Calculated properties

[HSE06] La2LuAlO6 (space group #148): calculated energy gap = 6.3 eV
[LDA] RhO2 (space group #136), at the lattice parameters of IrO2: calculated energy gap = 0.0 eV
[DD-RSH-CAM with spin-orbit coupling] LiHg2InTe4 (space group #121): calculated energy gap = 1.2 eV
[HSE06] NaTl3Mo2O8 (space group #164): calculated energy gap = 4.4 eV
[HSE06@PBE] sphalerite-type CdTe: calculated energy gap = 1.4 eV [experiment: band gap = 1.5 eV (zinc blende)]
[PBEsol+SOC] YAlN2 (space group #156), +3% (0001) biaxial strain, out-of-plane dimension fixed: calculated energy gap = 1.6 eV
[r2SCAN+rVV10] ordered ZrBr0.5Cl0.5 (space group #160): calculated energy gap = 0.0 eV
[GW (G0W0@PBE)] zinc-blende ZnSe: calculated energy gap = 2.4 eV [experiment: band gap = 2.7 eV (zincblende, 298 K)]
[HSE06] LiGaTeS (space group #9): calculated energy gap = 3.0 eV
[HSE06] CsAgBrCl2 (space group I4/mmm): calculated energy gap = 0.0 eV
[GW (G0W0@PBE)] zinc-blende GaAs, under uniaxial strain of -2.4% in the [110] direction: calculated energy gap = 1.1 eV [experiment: unstrained GaAs (sphalerite, F-43m): band gap = 1.43 eV (at Γ)]
[r2SCAN+rVV10] K3BaBiTe (space group #187): calculated energy gap = 1.1 eV
[HSE06] BaO2 (space group #194): calculated energy gap = 3.5 eV
[HSE06@PBE] MgSn2O5 (space group #63): calculated energy gap = 3.6 eV
[GLLB-SC] Ruddlesden-Popper Ba2SnO4 (space group #139), uniaxially strained by +1.6% along [001], zero transverse strain: calculated energy gap = 5.1 eV
[PBEsol] Mg2AgAu (space group #123): calculated energy gap = 0.0 eV
[PBE] ordered Mg0.5Zn0.5O (space group #6), biaxially strained by -2.25% in the (001) plane: calculated energy gap = 1.7 eV [experiment: Mg0.5Zn0.5O (alloy): band gap = 4.5 eV (film, metastable solid solution)]
[DD-RSH-CAM with spin-orbit coupling] Na2CdSnO4 (space group #10): calculated energy gap = 4.4 eV
[PBEsol] Al4PAs2Sb (space group #6), uniaxially strained by +2.4% along [001], zero transverse strain: calculated energy gap = 0.6 eV
[r2SCAN] ordered In0.5Al0.5P (space group #166): calculated energy gap = 0.0 eV [experiment: In0.5Al0.5P (alloy, F-43m): smallest direct gap = 2.69 eV (film, 5 K)]
[r2SCAN] MgPdF6 (space group R-3): calculated energy gap = 2.5 eV
[HSE06@PBE] Ta2O5 (space group Cmmm): calculated energy gap = 3.9 eV [experiment: Ta2O5 (orthorhombic): band gap = 4.1 eV]
[GW (G0W0@PBE)] rock-salt RbCl: calculated energy gap = 7.9 eV [experiment: band gap = 8.5 eV (NaCl structure)]
[r2SCAN+rVV10] CsClO4 (space group #11): calculated energy gap = 6.6 eV
[PBE] cubic BP, biaxially strained by +1.5% in the (001) plane: calculated energy gap = 0.9 eV [experiment: unstrained BP (F-43m): band gap = 2.0 eV (298 K)]
[HSE06@PBE] AlBN2 (space group #8): calculated energy gap = 4.3 eV
[HSE06] CsAu2Sb (space group I41/amd): calculated energy gap = 1.7 eV
[PBEsol] Ga3P2Sb (space group #119): calculated energy gap = 0.4 eV [experiment: Ga3P2Sb (alloy, F-43m): band gap = 1.7 eV (film, spectroscopic ellipsometry)]
[HSE06@PBE] Cs4ClF3 (space group Pm-3m): calculated energy gap = 6.7 eV
[r2SCANh] Cs2NaSb (space group #194): calculated energy gap = 1.2 eV
[HSE06] NaMgAlF6 (space group R3): calculated energy gap = 9.6 eV
[G0W0 with spin-orbit coupling] BaSeS (space group #9): calculated energy gap = 2.8 eV